First-principles data

r²SCAN+U run on Rb₃MnF₇ (rubidium manganese fluoride) [P4/mbm, #127] finished: hole effective mass mh* in the (001) plane = 4.2 m_0, hole effective mass along the c axis = 12 m_0
r²SCAN+rVV10 run on a-Te₄₀Sb₂₉Ge₂₆Se₅ (remark: a learned potential made the glass) finished: mass density ρm = 5.692 g/cc, Young's modulus (Y) = 28.506 GPa, CN_avg = 2.870, average distance between bonded atoms = 2.758 Å, formation energy = 0.042 eV per atom
DFT (r2SCAN) run on SrSiO₃ [Pm3̄m, #221] finished: distance to the convex hull = 278 meV atom⁻¹, atomisation energy per atom = 5.99 eV per atom, mass per unit volume = 5.55 g/cc [experiment: SrSiO3 (hexagonal SrSiO3): density = 3.65 g/cm³ (single crystal)]
DFT (r2SCAN) run on La₂Rh₃ intermetallic [Cmce, #64] finished: intraband plasma frequency = 2.91 eV, rms Fermi velocity ⟨v_F²⟩^(1/2) = 2.73 ×10⁵ m/s, bulk resistivity × electron mean free path = 18.0 ×10⁻¹⁶ Ω m², minimum unscreened plasma frequency = 1.91 eV, maximum Drude plasma frequency = 3.32 eV, ρλ product along the best axis = 12.9 ×10⁻¹⁶ Ω m²
r²SCAN with HSE06 band edges run on La₃ZnAlS₇ (lanthanum zinc aluminum sulfide) [P6₃, #173], missing sulfur atom (v_S), 6c lattice site at (0.1, 0.58, 0.27) in reduced coordinates (remark: further charges may be stable) finished: (2+/0) level relative to the valence band maximum = 2.10 eV, (2+/0) level's depth below the conduction band minimum = 1.21 eV
DFT (r2SCAN) run on double perovskite SnMgLa₂O₆ finished: heat of formation = -3.1 eV per atom
DFT (r2SCAN) run on ThRuAl intermetallic [Pnma, #62] finished: CIELAB lightness L* = 80, color coordinate a* = 2, color parameter b* = 0.00, chroma (C*ab) = 2
DFT (r2SCAN) run on ZrF₄ (zirconium fluoride) [P2₁/c, #14] finished: average linear thermal expansion coefficient at 300 K = 8.8 ppm/K, coefficient of thermal expansion at 300 K in the full quasiharmonic approximation = 8.8 ppm/K, mode-averaged Grüneisen parameter ⟨γ⟩ at T = 300 K = 0.90, thermal pressure coefficient at 300 K = 2.5 MPa/K, ZPE-induced relative change in equilibrium volume = 0.77 % of volume, V(300 K) = 12.16 Å^3/atom [experiment: ZrF4 (P42/m): volume = 12.04 Å³/atom (293 K, diffraction)]
DFT (r2SCAN) run on MgZnSn2O6 [R3] finished: magnetic moment per atom = 0.0 μB/atom
DFT (r2SCAN) run on MgAg6Zn [P4/mmm] finished: partial DOS of Ag 4d states at EF per eV and Ag atom = 0.040, partial DOS of Zn 3d states at EF per eV and Zn atom = 0.004
r²SCAN with HSE06 band edges run on Ga₃O₇P [R3m, #160], zinc on the gallium site (Zn_Ga) (remark: further charges may be stable) finished: zero-phonon line energy E_ZPL for capture of an electron by the defect with charge 0 = 3.56 eV, relaxation energy E_rel (electron capture, initial charge 0) = 1.34 eV, ⟨ħω⟩ (e⁻ capture, initial q = 0) = 57 meV, lower bound on the HR factor for electron capture at charge 0 = 23.7, classical electron capture barrier for charge state 0 = 0.92 eV, luminescence peak if a centre of charge 0 captures an electron radiatively = 2.22 eV
r²SCAN shifted to the HSE06 gap run on Na₂Te₂O₇ [Imma, #74] finished: long-wavelength refractive index = 1.85, electronic dielectric constant = 3.42, RI at 589 nm = 1.90, long-wavelength Δn = 0.052, refractive-index anisotropy at 589 nm = 0.057, photon energy hν at the 1 per micron onset of direct absorption = 3.23 eV
mTASK run on Ag2TeS2Se [Cmc21] finished: calculated largest gap near EF = 1.875 eV, calculated highest occupied to lowest unoccupied eigenvalue gap = 1.875 eV
PET-OMat-S (machine-learned potential) run on OsGaIn intermetallic [I4mm, #107] finished: bulk modulus B0 = 128 GPa
DFT (LDA) run on KLaNb₂O₆ (potassium lanthanum niobium oxide) [I4̄2m, #121] finished: average volume per atom = 12 Å^3/atom
the study of doping limits (r²SCAN, against HSE06's band edges) run on SnHgCu₂TeSe₃ [Cm, #8] finished: n-type pinning energy below the CBM = -0.36 eV, p-type Fermi level limit above Ev = -0.05 eV
r²SCAN with HSE06 band edges run on Mg2ZnO3 [Cmc21], F on O's site, site 4a at 0 0.33 0.89, in the growth that favours it most finished: charge-state +1 formation energy (EF at the VB maximum) = -2.36 eV, charge-state 0 formation energy (EF at the VB maximum) = 1.82 eV, charge-state -1 formation energy (EF at the VB maximum) = 6.63 eV
r²SCAN+rVV10 run on Rb₂PbCl₆ (rubidium lead chloride) [Fm3̄m, #225] finished: Rb phonon band center = 56 cm^-1, Pb phonon band center = 106 cm^-1, Cl phonon band center = 150 cm^-1
r²SCAN+rVV10 run on Mo₂N(001)/IrGe₄(101̄1) finished: ideal work of separation (W_sep) = 2.91 J m⁻², minimum interfacial distance = 2.55 Å, ΔΦ (Mo₂N relative to IrGe₄) = -1.18 eV
r²SCAN+rVV10 run on C₅H₁₀N₇NaO₂ [P1̄, #2] finished: elastic stiffness constant C11 = 40.4 GPa, elastic stiffness constant C12 = 12.2 GPa, elastic stiffness constant C13 = 19.9 GPa, elastic stiffness constant C22 = 38.9 GPa, elastic stiffness constant C23 = 20.8 GPa, elastic stiffness constant C33 = 43.3 GPa
r²SCAN with the coupling to phonons run on ScSe (scandium selenide) [P6₃/mmc, #194] finished: electronic heat capacity coefficient calculated with r2SCAN, after any correction for spin-orbit interaction = 3.10 mJ/(mol K²)
r²SCAN+rVV10 run on Ca₂PdSb (calcium palladium antimonide) [P2₁/m, #11] finished: magnitude of CQ(Sb) = 70.1 MHz, highest NQR transition frequency for Sb = 20.4 MHz
r²SCAN+rVV10 run on WAu₂SiTe₅ [R3m, #160] finished: average volume per atom = 28 Å^3/atom
derived from diffusion Monte Carlo on cohesion (with LDA's fixed nodes) and from the RPA on formation and cohesion (on r²SCAN's orbitals) run on Li₂O (lithium oxide) [Fm3̄m, #225] finished: cohesive-energy deficit in the random-phase approximation (RPA) = 0.21 eV per atom